Computed values

When monoclinic C12H14Br2I4N2Pb (P21/c) is calculated with r²SCAN+rVV10 shifted to the HSE06 gap, the direct absorption edge (α = 1 μm⁻¹) is 2.84 eV, the theoretical absorption onset relative to the band gap is 0.01 eV, the direct absorption edge (α = 10 μm⁻¹) is 3.60 eV, the direct optical absorption coefficient α at λ = 589 nm is 0.00 per μm and the ideal solar cell efficiency for a 0.5 μm thick absorber with direct absorption only is 5.9 %.

When triclinic HgTlF6 (mercury thallium fluoride) (P-1) is calculated with rVV10 (remark: without LO-TO splitting), the highest Γ-point phonon frequency is 462 cm^-1.

We ran PET-MAD-S 1.6 (machine-learned potential) on orthorhombic InAlB2Sb4 (Pmm2) and found that its transverse sound velocity v_t of the polycrystalline aggregate is 2.590 km/s and its θ_D from elastic constants is 295.3 K.

When the (0001) surface of Ba3MnSn2O9 (P-3m1) (ending in Sn over BaO3, from the bulk band edges) is calculated with HSE06 hybrid DFT, the surface electron affinity χ is 4.3 eV.

Experiment gives Cu3Sn (phase not stated) a density of 8.9 g/cm³ (298 K). We ran r2SCAN meta-GGA on tetragonal intermetallic Cu3Sn (I4/mmm) and found that its density ρ is 9.179 g/cc, its nearest-neighbor distance averaged over all atoms is 2.694 Å, its unit cell dimension a is 3.856 Å, its unit-cell edge length c is 7.526 Å and its average of the 12 shortest interatomic distances from the Sn site is 2.705 Å.

We ran r2SCAN meta-GGA on HfMoAs4 (Cm) and found that its ε_2 at 3 eV excluding the intraband (Drude) term is 21 and its ε_2 at 5 eV excluding the intraband (Drude) term is 14.

When monoclinic C14H6AgN7O3 (Cm) is calculated with r²SCAN with spin–orbit coupling, the Seebeck coefficient S of the undoped material at 900 K is 328 μV K⁻¹.

When rhombohedral TbH2Br (R-3m) (at 600 K) is calculated with r²SCAN+rVV10, the cubic anharmonic force as a percentage of the harmonic force at classical thermal displacements is 26, the percent 4-phonon contribution to τ⁻¹ of heat-carrying phonons is 11 and the percentage contribution of tunneling to thermal conductivity is 6.

We ran r2SCAN meta-GGA on cubic intermetallic Mg3MnNi2 (Fd-3m) and found that its theoretical E_g is 0.0 eV.

We ran r²SCAN+rVV10 on Dy6FeTe2 (P-62m) and found that its 1D u_rms(Dy) at 298 K is 0.092 Å, its 1D u_rms(Fe) at 298 K is 0.114 Å and its 1D u_rms(Te) at 298 K is 0.087 Å.

We ran r2SCAN meta-GGA on Sr2MgPd3Sb4 (P-4m2) and found that its ε_2 at 0.5 eV excluding the intraband (Drude) term is 63, its ε_2 at 0.75 eV excluding the intraband (Drude) term is 33, its ε_2 at 1 eV excluding the intraband (Drude) term is 21, its ε_2 at 1.25 eV excluding the intraband (Drude) term is 16, its ε_2 at 1.5 eV excluding the intraband (Drude) term is 8.6 and its ε_2 at 2 eV excluding the intraband (Drude) term is 4.3.

When HfAl3 (I4/mmm) is measured, the formation enthalpy is -148 kJ/mol (at 300 K, by direct drop calorimetry). We ran HSE06+D3 on D023 hafnium trialuminide (I4/mmm) and found that its formation energy per atom is -0.5 eV per atom.

We ran r2SCAN meta-GGA on trigonal CrCdAlF6 (chromium cadmium aluminum fluoride) (P312) (on the lattice of CrCdInF6) and found that its lowest optical-branch frequency at the BZ center (negative for an imaginary mode) is -95.22 cm^-1.

When a substitutional Li impurity at the Ca site (Li_Ca) in rhombohedral CaSn(BO3)2 (R-3) is calculated with r²SCAN with HSE06 band edges (remark: further charges may be stable), the emission FWHM at 300 K for electron capture in charge state 0 is 0.83 eV.

We ran r2SCAN meta-GGA on HfNi6Sn (P4/mmm) and found that its ε_1 at 633 nm is -14 and its imaginary part of the dielectric constant at a wavelength of 633 nm is 28.

We ran r²SCAN with HSE06 band edges on a substitutional Co impurity at the Sn site (Co_Sn) in alpha-PbO2-type stannic oxide (remark: further charges may be stable) and found that its double donor level (+/2+) above E_v is 0.78 eV, its double donor level (+/2+) below E_c is 2.36 eV, its donor level (0/+) above E_v is 1.28 eV, its donor level (0/+) below E_c is 1.85 eV, its acceptor level (−/0) above E_v is 2.24 eV and its acceptor level (−/0) below E_c is 0.89 eV.

We ran r2SCAN meta-GGA on orthorhombic intermetallic Hf2Ir5Ga (Pbam) and found that its cell volume per atom is 15 Å^3/atom.

We ran r2SCAN meta-GGA on monoclinic intermetallic Cu4LiAl (C2/m) and found that its unit cell dimension a is 8.157 Å, its unit cell dimension b is 3.565 Å, its unit-cell edge length c is 5.245 Å, its density ρ is 6.621 g/cc, its nearest-neighbor distance averaged over all atoms is 2.551 Å and its conventional unit cell angle β is 108.6 deg.

We ran an estimate of Ce³⁺'s light (r²SCAN+U ΔSCF and a learned potential's force constants, scaled to measurement) on monoclinic Li8Ca5MgSi4N12 (P2/m) and found that its estimated Ce³⁺ 5d→4f emission energy is 1.35 eV.

When tetragonal intermetallic Mg5AuGa4 (P4/mmm) is calculated with r2SCAN meta-GGA, the wavelength at the reflectance minimum is 480 nm and the dip reflectance is 61 %.

When trigonal RbNaIrF6 (rubidium sodium iridium fluoride) (P312) is calculated with WC, the theoretical E_g is 0.0 eV.

When tetragonal Sc2Rh4Pd2B (scandium rhodium palladium boride) (I4/mmm) is calculated with r2SCAN meta-GGA, the Sc 3d partial density of states at the Fermi level per eV per Sc atom is 0.22, the Rh 4d partial density of states at the Fermi level per eV per Rh atom is 1.03, the Pd 4d partial density of states at the Fermi level per eV per Pd atom is 0.55 and the B 2p partial density of states at the Fermi level per eV per B atom is 0.15.

When cubic Am2Ta2O7 (americium tantalum oxide) (Fd-3m) is calculated with r2SCAN meta-GGA, the CIELAB lightness is 45, the redness (a*) is -15, the CIELAB b* is -1 and the metric chroma C*_ab is 15.

When tetragonal CuBe2GaTe4 (copper beryllium gallium telluride) (I-42m) is calculated with r²SCAN+rVV10, the cell volume per atom is 25 Å^3/atom.

We ran r2SCAN meta-GGA on orthorhombic intermetallic La3Sc2Zn3 (Immm) and found that its log-log slope of magnetic moment versus volume is 0.98 and its bulk modulus (K) is 48.7 GPa.

When Hf2MoCo (P4/mmm) is calculated with r2SCAN meta-GGA, the mean Bader basin volume V_Bader of Hf is 14.5 Å³, the mean Bader basin volume V_Bader of Mo is 20.7 Å³ and the mean Bader basin volume V_Bader of Co is 18.0 Å³.

When monoclinic LaZnF5 (lanthanum zinc fluoride) (C2/c) is calculated with r2SCAN meta-GGA, the m_h* normal to the bc plane is 0.78 m0 and the effective hole mass along the crystallographic c axis is 1.6 m0.

When trigonal Ti3NbSe3Te5 (P3m1) is calculated with HSE06 hybrid DFT (remark: doubtful: it includes the strain energy of another functional's geometry), the formation energy per atom is -0.8 eV per atom.

When tetragonal Mg30CoCrO32 (magnesium cobalt chromium oxide) (P4/mmm) is calculated with r²SCAN+U, the mean Bader basin volume V_Bader of Mg is 4.5 Å³, the mean Bader basin volume V_Bader of Co is 10.8 Å³, the mean Bader basin volume V_Bader of Cr is 7.6 Å³ and the mean Bader basin volume V_Bader of O is 13.9 Å³.

When tetragonal Sr2Cu2MgO2Se2 (I4/mmm) (at 8 GPa) is calculated with HSE06 hybrid DFT, the cell volume per atom is 15 Å^3/atom.

We ran r2SCAN meta-GGA on orthorhombic intermetallic Y6AgAl5 (Cmmm) and found that its CIELAB lightness is 81, its redness (a*) is 1, its CIELAB b* is 3 and its metric chroma C*_ab is 3.

When tetragonal intermetallic Hf3Cu2 (I4/mmm) (at 4 GPa) is calculated with r2SCAN meta-GGA (remark: without LO-TO splitting), the highest Γ-point phonon frequency is 191 cm^-1.